Computed values

CrPt3 in #139, AFM, alternating (100) planes by MVS → N(E) within ~0.4 eV of EF 0.941 states/eV per atom, largest on-site spin moment 3.334 Bohr magnetons [expt.: CrPt3 (Pm-3m): ordered moment 2.88 μB (for Cr, polarized neutron diffraction)]
Hf2TiWNi2Si6 in #8 by GGA-PBEsol (remark: doubtful: the average over energy may be far from the value at the Fermi level itself, and can even change the other way) → N(E) within ~0.4 eV of EF 0.555 states/eV per atom
BaScP2O8 in #164 by HSEsol → N(E) within ~0.4 eV of EF 0.568 states/eV per atom
MoRh in P4/mmm by r²SCAN → N(E) within ~0.4 eV of EF 0.590 states/eV per atom, maximum phonon frequency at Γ (simulation cell) 236.3 cm^-1
V3Al2C in #213, Pb_{Al}, 1-in-8 replacement by revTPSS → N(E) within ~0.4 eV of EF 0.568 states/eV per atom
Ba2CuN2 in I4/mmm, Rb substituting for Ba, 1 in 10 by GGA-PBEsol → N(E) within ~0.4 eV of EF 0.577 states/eV per atom
C4H12AgN2O6 in #15 by HSE06+D3(BJ) → N(E) within ~0.4 eV of EF 0.108 states/eV per atom
Mg3Sc9O2 in #164 by DFT-LDA → N(E) within ~0.4 eV of EF 1.004 states/eV per atom